Calculated properties

Within r2SCAN meta-GGA, monoclinic intermetallic YAu5 in Cm, monoclinic is found to have a ΔE_hull of 50 meV atom⁻¹, an atomization energy per atom of 4.01 eV per atom, a D(EF) of 0.50 per eV per atom, a bare electronic specific heat coefficient γ of 7.02 mJ/(mol K²), a mass density of 15.28 g cm⁻³ and a formation enthalpy with spin-orbit coupling of -0.483 eV per atom.
rhombohedral SiTe in R-3m, rhombohedral was studied in r²SCAN+rVV10, where its ΔE_hull equals 132 meV atom⁻¹, its atomization energy per atom equals 3.61 eV per atom, its D(EF) equals 0.08 per eV per atom, its bare electronic specific heat coefficient γ equals 0.36 mJ/(mol K²), its mass density equals 5.02 g cm⁻³ and its formation enthalpy with spin-orbit coupling equals 0.058 eV per atom.
Y3RhSi2 in Pnma was studied in r2SCAN meta-GGA, where its ΔE_hull equals 16 meV atom⁻¹, its atomization energy per atom equals 5.44 eV per atom, its D(EF) equals 0.48 per eV per atom, its bare electronic specific heat coefficient γ equals 6.72 mJ/(mol K²) and its mass density equals 5.21 g cm⁻³.
Within r2SCAN meta-GGA, monoclinic intermetallic Ba2Pd6GaSn in C2/m, monoclinic is found to have a ΔE_hull of 45 meV atom⁻¹, an atomization energy per atom of 4.12 eV per atom, a D(EF) of 0.35 per eV per atom, a bare electronic specific heat coefficient γ of 8.2 mJ/(mol K²), a mass density of 7.97 g cm⁻³ and a formation enthalpy with spin-orbit coupling of -0.641 eV per atom.
Within r2SCAN meta-GGA, TcRu3 in P63/mmc is found to have a ΔE_hull of 0.0 meV atom⁻¹, an atomization energy per atom of 6.36 eV per atom, a D(EF) of 0.73 per eV per atom, a bare electronic specific heat coefficient γ of 6.88 mJ/(mol K²) and a mass density of 12.21 g cm⁻³.
Within r2SCAN meta-GGA, A15 Zr3Au in Pm-3n is found to have a ΔE_hull of 0.0 meV atom⁻¹, an atomization energy per atom of 5.50 eV per atom, a D(EF) of 0.92 per eV per atom, a bare electronic specific heat coefficient γ of 8.68 mJ/(mol K²), a mass density of 9.35 g cm⁻³ and a formation enthalpy with spin-orbit coupling of -0.406 eV per atom.
MoO2Te in P-1 was studied in r²SCAN+U, where its ΔE_hull equals 328 meV atom⁻¹, its D(EF) equals 0.20 per eV per atom, its bare electronic specific heat coefficient γ equals 1.88 mJ/(mol K²), its mass density equals 6.90 g cm⁻³ and its formation enthalpy with spin-orbit coupling equals -1.213 eV per atom.
orthorhombic intermetallic CuAu3Zn2 in Cmmm, orthorhombic was studied in r2SCAN meta-GGA, where its ΔE_hull equals 6 meV atom⁻¹, its atomization energy per atom equals 3.02 eV per atom, its D(EF) equals 0.26 per eV per atom, its bare electronic specific heat coefficient γ equals 3.66 mJ/(mol K²), its mass density equals 14.29 g cm⁻³ and its formation enthalpy with spin-orbit coupling equals -0.180 eV per atom.
orthorhombic intermetallic ZrTiBi in Cmcm, orthorhombic was studied in r2SCAN meta-GGA, where its ΔE_hull equals 113 meV atom⁻¹, its atomization energy per atom equals 4.48 eV per atom, its D(EF) equals 0.52 per eV per atom, its bare electronic specific heat coefficient γ equals 3.69 mJ/(mol K²), its mass density equals 8.95 g cm⁻³ and its formation enthalpy with spin-orbit coupling equals -0.223 eV per atom.
PdRhO4 in P21/c was studied in r2SCAN meta-GGA, where its ΔE_hull equals 11 meV atom⁻¹, its atomization energy per atom equals 4.18 eV per atom, its D(EF) equals 0.13 per eV per atom, its bare electronic specific heat coefficient γ equals 1.92 mJ/(mol K²) and its mass density equals 7.27 g cm⁻³.
Within r2SCAN meta-GGA, orthorhombic intermetallic Ni5Rh6Ga in Immm, orthorhombic is found to have a ΔE_hull of 71 meV atom⁻¹, an atomization energy per atom of 4.96 eV per atom, a D(EF) of 1.02 per eV per atom, a bare electronic specific heat coefficient γ of 29.0 mJ/(mol K²) and a mass density of 10.73 g cm⁻³.
Within r2SCAN meta-GGA, rhombohedral intermetallic Y2Ni16Ga in R3m, rhombohedral is found to have a ΔE_hull of 29 meV atom⁻¹, an atomization energy per atom of 4.72 eV per atom, a D(EF) of 1.06 per eV per atom, a bare electronic specific heat coefficient γ of 47.3 mJ/(mol K²) and a mass density of 8.39 g cm⁻³.
Within r²SCAN+U, monoclinic Ag2Ni2SbO6 in C2/m, monoclinic is found to have a ΔE_hull of 57 meV atom⁻¹, a D(EF) of 0.31 per eV per atom, a bare electronic specific heat coefficient γ of 7.9 mJ/(mol K²), a mass density of 6.21 g cm⁻³ and a formation enthalpy with spin-orbit coupling of -1.035 eV per atom.
Within r²SCAN+rVV10, orthorhombic Zr4BBr6 in Pbam, orthorhombic is found to have a ΔE_hull of 0.0 meV atom⁻¹, an atomization energy per atom of 5.02 eV per atom, a D(EF) of 0.30 per eV per atom, a bare electronic specific heat coefficient γ of 7.7 mJ/(mol K²) and a mass density of 4.92 g cm⁻³.
tetragonal ruthenium aluminum silicide Ru5AlSi4 in P4/mmm, tetragonal was studied in r2SCAN meta-GGA, where its ΔE_hull equals 4 meV atom⁻¹, its atomization energy per atom equals 6.09 eV per atom, its D(EF) equals 0.17 per eV per atom, its bare electronic specific heat coefficient γ equals 3.9 mJ/(mol K²) and its mass density equals 8.57 g cm⁻³.
Within r2SCAN meta-GGA, orthorhombic intermetallic Ti2RhPd2 in Cmcm, orthorhombic is found to have a ΔE_hull of 14 meV atom⁻¹, an atomization energy per atom of 5.30 eV per atom, a D(EF) of 0.61 per eV per atom, a bare electronic specific heat coefficient γ of 7.25 mJ/(mol K²) and a mass density of 9.08 g cm⁻³.
orthorhombic intermetallic Sc5MnRh6 in Immm, orthorhombic was studied in r2SCAN meta-GGA, where its ΔE_hull equals 3 meV atom⁻¹, its atomization energy per atom equals 5.65 eV per atom, its D(EF) equals 0.23 per eV per atom, its bare electronic specific heat coefficient γ equals 6.5 mJ/(mol K²) and its mass density equals 7.71 g cm⁻³.
orthorhombic intermetallic ZrTi7Ni5 in Imm2, orthorhombic was studied in r2SCAN meta-GGA, where its ΔE_hull equals 64 meV atom⁻¹, its atomization energy per atom equals 5.01 eV per atom, its D(EF) equals 1.14 per eV per atom, its bare electronic specific heat coefficient γ equals 35.1 mJ/(mol K²) and its mass density equals 6.28 g cm⁻³.
As measured, V6Si5 (Ti6Ge5 type, Immm) has a density of 5.09 g/cm³. Within r2SCAN meta-GGA, orthorhombic vanadium silicide V6Si5 in Ibam, orthorhombic is found to have a ΔE_hull of 6 meV atom⁻¹, an atomization energy per atom of 5.24 eV per atom, a D(EF) of 0.61 per eV per atom, a bare electronic specific heat coefficient γ of 15.7 mJ/(mol K²) and a mass density of 5.21 g cm⁻³.
Hf2Se3 in C2/c was studied in r2SCAN meta-GGA, where its ΔE_hull equals 84 meV atom⁻¹, its atomization energy per atom equals 5.44 eV per atom, its D(EF) equals 0.41 per eV per atom, its bare electronic specific heat coefficient γ equals 4.80 mJ/(mol K²), its mass density equals 8.82 g cm⁻³ and its formation enthalpy with spin-orbit coupling equals -1.376 eV per atom.
tetragonal intermetallic La5MgGa4 in P4/mmm, tetragonal was studied in r2SCAN meta-GGA, where its ΔE_hull equals 74 meV atom⁻¹, its atomization energy per atom equals 3.79 eV per atom, its D(EF) equals 0.66 per eV per atom, its bare electronic specific heat coefficient γ equals 15.5 mJ/(mol K²) and its mass density equals 5.97 g cm⁻³.
Mn2Pt9As in P4/mmm was studied in r2SCAN meta-GGA, where its ΔE_hull equals 88 meV atom⁻¹, its atomization energy per atom equals 5.38 eV per atom, its D(EF) equals 0.66 per eV per atom, its bare electronic specific heat coefficient γ equals 18.7 mJ/(mol K²), its mass density equals 17.68 g cm⁻³ and its formation enthalpy with spin-orbit coupling equals -0.314 eV per atom.
In the lab, HfCo (Pm-3m) shows a formation enthalpy of -85.6 kJ/mol (298 K, direct synthesis calorimetry). orthorhombic intermetallic HfCo in Immm, orthorhombic was studied in r2SCAN meta-GGA, where its ΔE_hull equals 109 meV atom⁻¹, its atomization energy per atom equals 5.85 eV per atom, its D(EF) equals 0.52 per eV per atom, its bare electronic specific heat coefficient γ equals 2.48 mJ/(mol K²), its mass density equals 12.52 g cm⁻³ and its formation enthalpy with spin-orbit coupling equals -0.314 eV per atom.
LaRuGe in I4/mmm was studied in r2SCAN meta-GGA, where its ΔE_hull equals 0.0 meV atom⁻¹, its atomization energy per atom equals 5.46 eV per atom, its D(EF) equals 0.30 per eV per atom, its bare electronic specific heat coefficient γ equals 2.10 mJ/(mol K²) and its mass density equals 7.71 g cm⁻³.